Calculated properties

[r2SCAN] PtP2O7 [P21/c]: bulk modulus B = 90 GPa
[r2SCAN] ScAgAl [P-6m2]: bulk modulus B = 90 GPa
[r2SCAN] olshanskyite (Ca2[B3O3(OH)6](OH)·3H2O): bulk modulus B = 53 GPa
[r2SCAN] SrAg2CuF6 [P21/c]: bulk modulus B = 66 GPa
[r2SCAN] MnRh4Al3 [Pmmm]: bulk modulus B = 204 GPa
[r2SCANh] rhombohedral Sb2Te3 [R-3m]: bulk modulus B = 22 GPa [measured: bulk modulus = 36.1 GPa (alpha, rhombohedral, powder, equation of state from earlier experiments)]
[LDA] CaPS3 [R-3]: bulk modulus B = 31 GPa
[r2SCAN] KNaLi2Be4Sb2P2 [Cm]: bulk modulus B = 45 GPa
[r2SCAN] YAuGe [P-62m]: bulk modulus B = 101 GPa
[r2SCAN+rVV10] L21 TbCu2In: bulk modulus B = 100 GPa
[r2SCAN] InAl7N8 [Cm]: bulk modulus B = 199 GPa
[MACE-MPA-0 (machine-learned potential)] Mn2BiSb3 [Fmm2]: bulk modulus B = 48 GPa
[r2SCAN+rVV10] Y6IrI10 [P-1]: bulk modulus B = 22 GPa
[vdW-DF3-opt2] PbAlO(BO3) [Pnma]: bulk modulus B = 86 GPa
[r2SCAN] Ba3Ir2Ga [P4/mmm]: bulk modulus B = 36 GPa
[r2SCAN+U] FeSeO4 [Cmcm]: bulk modulus B = 66 GPa